{"formula": "baddeleyite-type hafnium(IV) oxide", "case": "Ca dopant on a Hf site adjacent to a Zr dopant on a Hf site", "xc": "PBE0", "remark": "the host may rearrange around Ca_Hf–Zr_Hf(0)", "transition level above valence band (0/-2) [eV]": 1.59}
{"formula": "Sr₂MnMoN₄", "sg": "Pmmn", "xc": "r²SCAN+SOC", "magnetic anisotropy constant [MJ/m³]": 0.16, "magnetic anisotropy energy [meV per magnetic atom]": 0.13}
{"formula": "C₁₆H₁₆Np", "sg": "P2₁/c", "xc": "HSE", "computed band gap [eV]": 2.49}
{"formula": "CsGdHgSe₃", "sg": "Cmcm", "xc": "revPBE+D3", "volume [Å³ per atom]": 30.9, "experiment": "volume = 31.44 Å³/atom (153 K, diffraction)"}
{"formula": "VRuIrGa", "sg": "F4̄3m", "xc": "r²SCAN", "mean Bader basin volume (V) [Å³]": 8.9, "mean Bader basin volume (Ru) [Å³]": 16.0, "mean Bader basin volume (Ir) [Å³]": 19.0, "mean Bader basin volume (Ga) [Å³]": 10.4}
{"formula": "Pd₃In₂S₂", "sg": "R3̄m", "xc": "r²SCAN", "elastic constant (C11) [GPa]": 107, "elastic constant (C12) [GPa]": 63.8, "elastic constant (C13) [GPa]": 57.2, "elastic constant (C33) [GPa]": 138, "elastic constant (C44) [GPa]": 30.7, "elastic constant (C14) [GPa]": -8.9}
{"formula": "MgPSe₃(0001) on ZnSiO₃(100)", "xc": "r²SCAN+rVV10 with HSE06 band edges", "valence offset (film less substrate) [eV]": 0.55, "conduction offset (film less substrate) [eV]": -2.00}
{"formula": "SbF3", "sg": "Ama2", "xc": "GGA-PBE", "computed band gap [eV]": 4.46, "experiment": "optical gap = 4.3 eV (UV-vis-NIR absorption edge)"}
{"formula": "LiBa₂PuO₆", "sg": "Fm3̄m", "xc": "r²SCAN", "distance to the next valence band of its spin [eV]": 0.00}
{"formula": "CaF2", "sg": "Fm-3m", "case": "+3.38% shear strain between [110] and [001]", "xc": "r²SCAN", "lowest optical phonon at the zone centre (negative if imaginary) [cm⁻¹]": 246.0, "mean electronic relative permittivity": 2.192, "long-wavelength refractive index (mean over directions)": 1.480, "experiment": "unstrained CaF2 (fluorite, Fm-3m): electronic permittivity = 2.06 (above 10^12 Hz), refractive index = 1.44 (mean visible light, rounded)"}
{"formula": "LaCo₃Ga₂", "sg": "P6/mmm", "xc": "r²SCAN", "largest spin moment within a sphere [μB]": 1.44}
{"formula": "TlAlSn₂F₈", "sg": "P1̄", "xc": "r²SCAN", "mean Bader basin volume (Tl) [Å³]": 30.5, "mean Bader basin volume (Al) [Å³]": 3.0, "mean Bader basin volume (Sn) [Å³]": 23.4, "mean Bader basin volume (F) [Å³]": 14.2}
{"formula": "LaRh₂Si₂N", "sg": "I4/mmm", "xc": "OFR2", "volume [Å³ per atom]": 15.7}
{"formula": "calcium yttrium oxoborate (Ca₄YO(BO₃)₃)", "sg": "Cm", "xc": "r²SCAN", "computed band gap [eV]": 5.14}
{"formula": "YNiAuZn", "sg": "R3m", "case": "on the lattice of YNiCuZn", "xc": "GGA-PBEsol", "density of states within about 0.2 eV of the Fermi level [states/eV per atom]": 0.518, "mean Fermi velocity [10⁵ m/s]": 5.426}
{"formula": "Sr2Mn(PO4)(P2O7)", "sg": "P21/c", "case": "(010) surface, ending in Sr (out of SrMnPO3) over O, O (out of PO3), O, PO2 (out of PO3), MnPO (out of SrMnPO) and 2 O", "xc": "r²SCAN+U", "outer atoms move out from slab middle (Sr) [Å]": -0.38}
{"formula": "CaRh₄Ge₂", "sg": "P4₂/mnm", "xc": "r²SCAN", "interband ε2 (3 eV)": 14, "interband ε2 (5 eV)": 5.5}
{"formula": "PtIn₈O₈", "sg": "Fm3̄m", "xc": "r²SCAN", "bulk over shear modulus": 2.73, "longitudinal sound speed [km/s]": 5.07, "transverse sound speed [km/s]": 2.52, "mean sound speed [km/s]": 2.82, "Debye temperature [K]": 335, "minimum lattice thermal conductivity [W/(m K)]": 0.89}
{"formula": "caesium disulfate (Cs₂S₂O₇)", "sg": "C2/c", "xc": "r²SCAN", "volume [Å³ per atom]": 19.4}
{"formula": "SrIr₄Ge₆", "sg": "I4̄2m", "case": "(112) face", "xc": "r²SCAN", "surface energy [J/m²]": 1.26}
{"formula": "largely disordered Tl₃Mo on amorphous ZrO₂, with 7 O/nm² at the interface", "xc": "r²SCAN", "remark": "a learned potential made the glass", "work function of the parted electrode [eV]": 4.091}
{"formula": "Fr₂AgCl₆", "sg": "Fm3̄m", "xc": "GGA-PBEsol", "formation energy [eV per atom]": -1.02}
{"formula": "MgCoRh₂C", "sg": "P4/mmm", "xc": "r²SCAN", "mean Bader charge (Mg) [e]": 1.61, "mean Bader charge (Co) [e]": 0.26, "mean Bader charge (Rh) [e]": -0.47, "mean Bader charge (C) [e]": -0.92}
{"formula": "Rb4KF5", "sg": "I4/mmm", "case": "(100) surface, 5.9 Å film", "xc": "HISS+SOC", "remark": "doubtful: it includes the strain energy of another functional's geometry", "surface energy [J/m²]": 0.38}
{"formula": "In7GaSe7S", "sg": "Pm", "case": "neutral O interstitial, 32-atom cell", "xc": "CAM-B3LYP", "computed widest gap near the Fermi level [eV]": 3.716, "computed gap between filled and empty levels [eV]": 3.716}
{"formula": "K₂NaGaAs₂", "sg": "Ibam", "xc": "r²SCAN and r²SCAN+rVV10", "electronic permittivity": 6.46, "ionic permittivity": 5.01, "refractive index": 2.54, "birefringence": 0.427, "reflectance below the gap": 0.189, "electronic polarisability [Å³ per formula unit]": 24.8}
{"formula": "MgAu₂Al", "sg": "P4/mmm", "xc": "GGA-PBEsol", "resistivity times mean free path, ρλ (mean over directions) [10⁻¹⁶ Ω m²]": 9.681, "resistivity times mean free path, ρλ (in the basal plane) [10⁻¹⁶ Ω m²]": 8.721, "resistivity times mean free path, ρλ (along c) [10⁻¹⁶ Ω m²]": 12.41, "Poisson's ratio (Hill average)": 0.363, "longitudinal speed of sound in a polycrystal [km/s]": 3.732, "transverse speed of sound in a polycrystal [km/s]": 1.733}
{"formula": "Ca3ScRhO6", "sg": "R-3c", "xc": "r²SCAN", "isochoric specific heat at 298 K [J/(g K)]": 0.600}
{"formula": "Ca₂MgSn₉", "sg": "P4/mmm", "xc": "r²SCAN", "states at the Fermi level per eV per atom of its element (Ca 3d)": 0.24, "states at the Fermi level per eV per atom of its element (Sn 5s)": 0.045, "states at the Fermi level per eV per atom of its element (Sn 5p)": 0.30}
{"formula": "Mg₂RuGa₃", "sg": "R3̄m", "xc": "OFR2", "density of states within about 0.4 eV of the Fermi level [states/eV per atom]": 0.392}
{"formula": "silver aluminium diselenide (AgAlSe₂)", "sg": "P4̄m2", "xc": "r²SCAN+rVV10", "vibrational free energy (50 K) [meV/atom]": 30, "vibrational free energy (100 K) [meV/atom]": 24, "vibrational free energy (200 K) [meV/atom]": 0.0, "vibrational free energy (298 K) [meV/atom]": -34, "vibrational free energy (600 K) [meV/atom]": -182, "vibrational free energy (1000 K) [meV/atom]": -437}
{"formula": "Ca5Ga2Sb6", "sg": "Pbam", "case": "Ge on Sb's site, site 4h at 0.02 0.4 0.5", "xc": "HSE", "remark": "further charges may be stable", "transition level above valence band (0/-1) [eV]": 0.18, "transition level below conduction band (0/-1) [eV]": 0.19}